We ran BLYP on rock-salt YbSe and found that its theoretical energy band gap is 0.00 eV. Experimentally, YbSe (Fm-3m) has a band gap of 1.35 eV (lower end of a quoted experimental range).
When In3Al3Sb2As4 (space group P3m1) is calculated with r2SCAN meta-GGA, the directional harmonic mean hole mass ⟨1/m_h*⟩⁻¹ is 0.173 m_0 and the median optical transition energy is 3.997 eV.
We ran r2SCAN meta-GGA on Mn₃NiAs₄ (manganese nickel arsenide) (space group No. 10) and found that its mass per unit volume is 6.71 g cm⁻³.
When intermetallic BaCuZn (space group No. 187) is calculated with r2SCAN meta-GGA, the absorptive part of the interband relative permittivity at 0.5 eV is 36, the absorptive part of the interband relative permittivity at 0.75 eV is 31, the absorptive part of the interband relative permittivity at 1 eV is 37, the absorptive part of the interband relative permittivity at 1.25 eV is 32, the absorptive part of the interband relative permittivity at 1.5 eV is 15 and the absorptive part of the interband relative permittivity at 2 eV is 9.5.
When a CrSb (101̄0)/SrZnF₄ (101) Schottky contact is calculated with r2SCAN+rVV10 with HSE06 band edges (remark: this method failed a lab check: a barrier's change between two metals on one substrate), the electron injection barrier is 2.78 eV and the hole injection barrier is 4.88 eV.
We ran r2SCAN meta-GGA on 4H-SiC with an amorphous Mg₀.₇Al₀.₃O₀.₉₉N₀.₁₁ overlayer (remark: a learned potential made the glass) and found that its insulator density is 2.856 g cm⁻³ and its relative permittivity of the insulating film at optical frequencies is 2.931.
We ran N12 on Zn at the In position in intermetallic Mg₃HfIn₄ (space group No. 12) (1 in 16) and found that its density of states N(E) averaged over approximately E_F ± 0.4 eV is 0.455 states/eV per atom.
When MnGa₂AlS₆ (manganese gallium aluminum sulfide) (space group No. 15) is calculated with r2SCAN meta-GGA (remark: without LO-TO splitting), the maximum zone-center phonon frequency (no LO-TO splitting) is 399 cm-1.
When electrons in Li3NbO4 (space group P2/c) is calculated with r2SCAN + SOC, the (PF/τ)_max (300 K) is 14 ×10¹⁰ W/(m K² s), the (PF/τ)_max (600 K) is 24 ×10¹⁰ W/(m K² s) and the (PF/τ)_max (900 K) is 26 ×10¹⁰ W/(m K² s).
When hexagonal La (0001)/hexagonal MoTe₂ (0001) is calculated with r2SCAN+rVV10 (remark: this method failed a lab check: work of separation), the work of separation (WoS) is 1.15 J/m².
When intermetallic SrMgPd (space group No. 189) is calculated with r2SCAN meta-GGA, the Bader volume averaged over Sr sites is 20.2 Å3, the Bader volume averaged over Mg sites is 11.5 Å3 and the Bader volume averaged over Pd sites is 43.1 Å3.
We ran HSE06 + SOC on CdSnSbAs (space group No. 24) and found that its thermopower S (undoped, c direction, 300 K) is -74 μV K⁻¹, its thermopower S (undoped, c direction, 600 K) is -66 μV K⁻¹ and its thermopower S (undoped, c direction, 900 K) is -63 μV K⁻¹.
When CoSi (100)/FePt (001) is calculated with r2SCAN+rVV10, the work of separation (WoS) is 4.19 J/m², the minimum interfacial distance is 2.22 angstrom and the work function of the film minus that of the substrate is 0.0641 eV.
When the AlInP₂ (100) [zincblende (110)]/LaCuO₂ (011̄2) heterojunction is calculated with r2SCAN+rVV10 with HSE06 band edges, the valence band offset of the film with respect to the substrate is 0.576 eV and the conduction band offset of the film with respect to the substrate is -1.05 eV.
We ran r2SCAN meta-GGA on CaTc2Ge2 (space group C2/m) and found that its maximum on-site magnetic moment is 0.45 μB, its μ_0M_s is 0.00 T and its abs(P(E_F)) is 0.00 %.
When CrSbF₆ (space group No. 148) is calculated with SevenNet-l3i5 (machine-learned potential), the elastic stiffness coefficient c44 is 27.89 GPa, the Poisson's ratio from the Hill-averaged bulk and shear moduli is 0.052, the longitudinal sound velocity v_l (polycrystalline) is 3.131 km/s, the shear sound speed (polycrystalline) is 2.153 km/s and the elastic-constant Debye temperature T_D is 277.8 K.
When intermetallic Ca₂Pt₄ZnAl₃ (space group No. 115) is calculated with r2SCAN meta-GGA, the absorptive part of the interband relative permittivity at 0.5 eV is 97, the absorptive part of the interband relative permittivity at 0.75 eV is 68, the absorptive part of the interband relative permittivity at 1 eV is 49, the absorptive part of the interband relative permittivity at 1.25 eV is 32, the absorptive part of the interband relative permittivity at 1.5 eV is 25 and the absorptive part of the interband relative permittivity at 2 eV is 15.
When RbCuHfTe3 (space group P21/m) is calculated with r2SCAN meta-GGA, the bulk modulus K is 26 GPa.
When Ta₇WSi₁₆ (tantalum tungsten silicide) (space group No. 16) is calculated with r2SCAN meta-GGA, the magnetization M is 0.00 μB per atom.
We ran r2SCAN+rVV10 with HSE06 band edges on interstitial In in ScInSe2 (space group R3m) (in the growth that favours it most) and found that its ΔE_f(q = +1) with the Fermi energy at the VBM is 0.78 eV, its ΔE_f(q = 0) with the Fermi energy at the VBM is 0.37 eV and its ΔE_f(q = -1) with the Fermi energy at the VBM is 0.38 eV.
We ran r2SCAN+U on SrFe₃O(PO₄)₃ (space group No. 11) and found that its paramagnetic Curie temperature θ_p is -345 K.
When CaPtP (space group Pmc21) is calculated with r2SCAN meta-GGA, the cell volume per atom is 19.7 Å³ per atom.
When BaRuIrB₂ (barium ruthenium iridium boride) (space group No. 119) is calculated with r2SCAN meta-GGA, the theoretical energy band gap is 0.00 eV.
When C2H4LiO5P (space group P21/c) is calculated with r2SCAN+rVV10, the zz component of the Li electric-field-gradient tensor in its principal axis system is 0.068 ×10²¹ V/m², the asymmetry parameter η of the Li EFG tensor is 0.89, the absolute value of the nuclear quadrupole coupling constant of lithium is 0.066 MHz, the position of the highest-frequency peak in the lithium NQR spectrum is 0.037 MHz, the zz component of the P electric-field-gradient tensor in its principal axis system is 4.13 ×10²¹ V/m² and the asymmetry parameter η of the P EFG tensor is 0.34.